Computed values

Formula  Space group  System  Theory  Remark  Electron effective mass [m_e]  observed
zinc-blende aluminum arsenide  -  -0.5% strain applied along the [001] axis  r2SCAN  doubtful: the result may have an error that comes from the set-up or the analysis  0.33  unstrained AlAs (F-43m): electron mass 0.35 m_e (density-of-states, approximate)
wurtzite zinc sulfide  -  under biaxial strain of -3% in the (0001) plane  r2SCAN  -  0.20  unstrained ZnS (P63mc): electron mass 0.28 m_e (experimental value quoted from Madelung's 1992 compilation)
MgCdZn2SeS3  Cm  -  LDA  -  0.15  -
CsGeIBr2  P2_12_12_1  -  r2SCAN+rVV10  -  0.74  -
3C-silicon carbide  F-43m  -  PBEsol+D3(BJ)  -  0.28  electron mass 0.31 m_e (zincblende)
scheelite-type strontium tungstate  -  -  LDA  -  2.92  -
rock-salt MgS  Fm-3m  -1% biaxial strain in the (001) plane  PBE+D3(BJ)  -  0.34  -
zinc-blende gallium arsenide  -  -  PBE  -  0.02  electron mass 0.067 m_e (bulk)
zinc-blende cadmium telluride  F-43m  under biaxial strain of -2.4% in the (001) plane  PBE+D3(BJ)+SOC  -  0.05  unstrained CdTe (F-43m): electron mass 0.096 m_e
CsRbPbCl6  F-43m  -  LDA  -  0.29  -
YGe2SbTe5  P3m1  at 4 GPa  LDA  -  0.16  -
boron phosphide  R3m  -  r2SCAN  -  0.33  BP (zincblende, F-43m): electron mass 0.67 m_e (300 K)
2H-WTe2  P63/mmc  -  r2SCAN+rVV10  -  0.46  -
antifluorite rubidium selenide  -  under 2 GPa pressure  PBEsol+D3+SOC  -  0.31  -
InAlN2  P3m1  -  WC  -  0.14  -
BeCdZnTe3  P3m1  -  PBE  -  0.11  -
AgCd2InS4  Pmn21  -  PBEsol  -  0.10  -
InAlO3  R3m  under biaxial strain of +1.2% in the (0001) plane  PBE  -  0.25  -
K4BrCl3  Pm-3m  -  r2SCAN+D3(BJ)  -  0.43  -
Al2BP3  I-4m2  -  LDA  -  0.33  -
rutile magnesium fluoride  -  +1% strain applied along the [001] axis  PBEsol  -  0.52  -
rutile tin dioxide  P4_2/mnm  -  MS2  -  0.19  electron mass 0.3 m_e (density-of-states)
B2NP  P3m1  under biaxial strain of +1.5% in the (0001) plane  r2SCAN  doubtful  0.47  -
CdIn2Se4  P-42m  -  r2SCAN  -  0.17  electron mass 0.15 m_e (α, 300 K, thermoelectric power)